Compound	Symmetry	Case	Method	Result	measured
Rb2PdP2	Cmcm	-	r2SCAN+rVV10	vib. entropy (50 K) 38.0 J/(mol K); vib. entropy (100 K) 88.0 J/(mol K); vib. entropy (200 K) 157.0 J/(mol K); vib. entropy (298 K) 202.0 J/(mol K); vib. entropy (600 K) 286.0 J/(mol K); vib. entropy (1000 K) 349.5 J/(mol K)	-
TaNbNiRh	P4mm, tetragonal	-	r2SCAN	E_above_hull 66 meV/atom; energy of cohesion 6.45 eV atom⁻¹; N(EF) 0.52 per eV per atom; γ_bare 4.92 mJ/(mol K²); volumetric mass density 11.93 g/cm^3; ΔHf (incl. SOC) -0.331 eV atom⁻¹	-
9R Li	R-3m	-	r2SCAN	E_above_hull 0.0 meV/atom; energy of cohesion 1.58 eV atom⁻¹; N(EF) 0.46 per eV per atom; γ_bare 1.09 mJ/(mol K²); volumetric mass density 0.55 g/cm^3	Li (bc cubic, Im-3m): density 0.534 g/cm³ (293 K); Li (bcc, Im-3m): Sommerfeld coefficient 1.63 mJ/(mol K²); Li (phase not stated): cohesive energy 161 kJ/mol, or 1.67 eV per atom (standard atomization enthalpy)
CaNiP2	I-4m2	-	r2SCAN	E_above_hull 94 meV/atom; energy of cohesion 4.22 eV atom⁻¹; N(EF) 0.52 per eV per atom; γ_bare 4.92 mJ/(mol K²); volumetric mass density 3.93 g/cm^3	-
Zr₂Fe₂Ga	P4/mbm, tetragonal	-	r2SCAN	E_above_hull 227 meV/atom; energy of cohesion 4.89 eV atom⁻¹; N(EF) 0.83 per eV per atom; γ_bare 9.80 mJ/(mol K²); volumetric mass density 7.16 g/cm^3	-
BaZn₂Sn₂O₇	I4/mmm, tetragonal	-	r2SCAN	isochoric heat capacity CV at T = 50 K 46 J/(mol K); isochoric heat capacity CV at T = 100 K 119 J/(mol K); isochoric heat capacity CV at T = 200 K 204 J/(mol K); isochoric heat capacity CV at T = 298 K 244 J/(mol K); isochoric heat capacity CV at T = 600 K 282 J/(mol K); isochoric heat capacity CV at T = 1000 K 293 J/(mol K)	-
Ba₃Cu₂O₅	Immm, orthorhombic	-	PBEsol+DMFT	Sommerfeld coefficient γ 6.09 mJ/(mol K²)	-
Hf5ZrFe4	P4/mmm	-	r2SCAN	E_above_hull 78 meV/atom; energy of cohesion 5.70 eV atom⁻¹; N(EF) 0.67 per eV per atom; γ_bare 15.7 mJ/(mol K²); volumetric mass density 11.84 g/cm^3; ΔHf (incl. SOC) -0.092 eV atom⁻¹	-
Sc6CuZn5	Cmmm	-	r2SCAN	E_above_hull 4 meV/atom; energy of cohesion 3.33 eV atom⁻¹; N(EF) 0.74 per eV per atom; γ_bare 21.0 mJ/(mol K²); volumetric mass density 5.01 g/cm^3	-
LaInGa2	P4/mmm	-	r2SCAN	E_above_hull 158 meV/atom; energy of cohesion 3.50 eV atom⁻¹; N(EF) 0.47 per eV per atom; γ_bare 4.48 mJ/(mol K²); volumetric mass density 6.88 g/cm^3	-
Cu₈Au₂Si	C2/m, monoclinic	-	r2SCAN	E_above_hull 32 meV/atom; energy of cohesion 3.91 eV atom⁻¹; N(EF) 0.31 per eV per atom; γ_bare 7.9 mJ/(mol K²); volumetric mass density 11.05 g/cm^3; ΔHf (incl. SOC) -0.036 eV atom⁻¹	-
LaHfSbO6	P312	-	r2SCAN, harmonic, at constant volume	lattice specific heat at 298 K in the harmonic approximation (r2SCAN) 172.8 J/(mol K)	-
FrInTe	Cmcm, orthorhombic	-	r2SCAN+rVV10	E_above_hull 47 meV/atom; N(EF) 0.04 per eV per atom; γ_bare 0.27 mJ/(mol K²); volumetric mass density 6.04 g/cm^3; ΔHf (incl. SOC) -0.791 eV atom⁻¹	-
rutile ruthenium oxide (RuO2)	-	under +4.5% shear between [100] and [001]	PBEsol+DMFT	Sommerfeld coefficient γ 14.091 mJ/(mol K²)	RuO2 (P42/mnm): Sommerfeld coefficient 5.13 mJ/(mol K²) (from 1.1 to 10 K, from the heat capacity, on a single crystal)
Ni₅(SeO₃)₄Br₂	P-1, triclinic	-	r2SCAN+U	isochoric heat capacity CV at T = 50 K 94 J/(mol K); isochoric heat capacity CV at T = 100 K 223 J/(mol K); isochoric heat capacity CV at T = 200 K 370 J/(mol K); isochoric heat capacity CV at T = 298 K 446 J/(mol K); isochoric heat capacity CV at T = 600 K 531 J/(mol K); isochoric heat capacity CV at T = 1000 K 557 J/(mol K)	-
MgZrMo	P4/nmm, tetragonal	-	r2SCAN	E_above_hull 82 meV/atom; energy of cohesion 4.33 eV atom⁻¹; N(EF) 0.77 per eV per atom; γ_bare 5.43 mJ/(mol K²); volumetric mass density 5.77 g/cm^3	-
Mg₂Ni₃P	P6₃/mmc, hexagonal	(10-10) slab, d_slab = 8.5 Å	PBEsol+DMFT	Sommerfeld coefficient γ 6.936 mJ/(mol K²)	-
γ-trigermanium tetranitride (Ge3N4)	Fd-3m, cubic	-	r2SCAN	isochoric heat capacity CV at T = 50 K 7.0 J/(mol K); isochoric heat capacity CV at T = 100 K 32.9 J/(mol K); isochoric heat capacity CV at T = 200 K 81.9 J/(mol K); isochoric heat capacity CV at T = 298 K 115.5 J/(mol K); isochoric heat capacity CV at T = 600 K 155.4 J/(mol K); isochoric heat capacity CV at T = 1000 K 167.3 J/(mol K)	-
Ta2WMo	F-43m	-	PBEsol+DMFT	Sommerfeld coefficient γ 7.420 mJ/(mol K²)	-
V₃PtN	Pm-3m, cubic	-	PBEsol+DMFT	Sommerfeld coefficient γ 17.480 mJ/(mol K²)	-
Mg₈Rh₄B	Fd-3m, cubic	-	r2SCAN	heat capacity at constant pressure (T = 300 K) 300 J/(mol K); heat capacity per unit mass at 300 K 0.487 kJ/(kg K); electronic part of the specific heat 4 J/(mol K)	-
CaScP	I4/mmm, tetragonal	-	r2SCAN	E_above_hull 55 meV/atom; energy of cohesion 4.28 eV atom⁻¹; N(EF) 0.49 per eV per atom; γ_bare 3.48 mJ/(mol K²); volumetric mass density 2.87 g/cm^3	-
CuVO₃	Im-3, cubic	-	r2SCAN	E_above_hull 75 meV/atom; energy of cohesion 5.26 eV atom⁻¹; N(EF) 0.27 per eV per atom; γ_bare 3.15 mJ/(mol K²); volumetric mass density 5.74 g/cm^3	-
CoAlGe	P4/nmm, tetragonal	(100) slab, d_slab = 11.7 Å	PBEsol+DMFT	Sommerfeld coefficient γ 6.216 mJ/(mol K²)	-
rutile rhodium(IV) oxide (RhO2)	-	-	r2SCAN	isochoric heat capacity CV at T = 50 K 3.6 J/(mol K); isochoric heat capacity CV at T = 100 K 15.9 J/(mol K); isochoric heat capacity CV at T = 200 K 38.1 J/(mol K); isochoric heat capacity CV at T = 298 K 51.9 J/(mol K); isochoric heat capacity CV at T = 600 K 67.5 J/(mol K); isochoric heat capacity CV at T = 1000 K 72.0 J/(mol K)	-
La₁₂YAl₃	P4/mmm, tetragonal	-	r2SCAN	E_above_hull 50 meV/atom; energy of cohesion 4.02 eV atom⁻¹; N(EF) 1.23 per eV per atom; γ_bare 46.4 mJ/(mol K²); volumetric mass density 5.90 g/cm^3	-
CsTmZnSe3	Cmcm	-	r2SCAN+rVV10	isochoric heat capacity CV at T = 50 K 67.8 J/(mol K); isochoric heat capacity CV at T = 100 K 114.0 J/(mol K); isochoric heat capacity CV at T = 200 K 138.6 J/(mol K); isochoric heat capacity CV at T = 298 K 144.6 J/(mol K); isochoric heat capacity CV at T = 600 K 148.2 J/(mol K); isochoric heat capacity CV at T = 1000 K 149.4 J/(mol K)	-
NbCo4Al3	I4/mmm	+1% biaxial strain in the (001) plane	PBEsol+DMFT	Sommerfeld coefficient γ 37.872 mJ/(mol K²)	-
Hf₃Pd₂Al₇	R-3m, rhombohedral	-	r2SCAN	E_above_hull 32 meV/atom; energy of cohesion 5.01 eV atom⁻¹; N(EF) 0.26 per eV per atom; γ_bare 7.4 mJ/(mol K²); volumetric mass density 7.84 g/cm^3; ΔHf (incl. SOC) -0.643 eV atom⁻¹	-
Ta₂TiC₃	I4/mmm, tetragonal	-	r2SCAN	lowest Γ-point phonon frequency excluding acoustic modes (imaginary reported as negative) 140.7 cm-1; average linear thermal expansion coefficient at 300 K 5.539 ppm/°C; Grüneisen γ(300 K) 1.862; isobaric heat capacity at 300 K 110.46 J/(mol K); absolute entropy at 298.15 K 112.20 J/(mol K)	-
Sc4Sb3Se	Pmm2	-	r2SCAN	E_above_hull 23 meV/atom; energy of cohesion 4.57 eV atom⁻¹; N(EF) 0.39 per eV per atom; γ_bare 7.28 mJ/(mol K²); volumetric mass density 5.23 g/cm^3; ΔHf (incl. SOC) -1.285 eV atom⁻¹	-
Zr₆IrPd₅	Immm, orthorhombic	-	r2SCAN	E_above_hull 85 meV/atom; energy of cohesion 5.81 eV atom⁻¹; N(EF) 0.93 per eV per atom; γ_bare 26.2 mJ/(mol K²); volumetric mass density 9.49 g/cm^3; ΔHf (incl. SOC) -0.658 eV atom⁻¹	-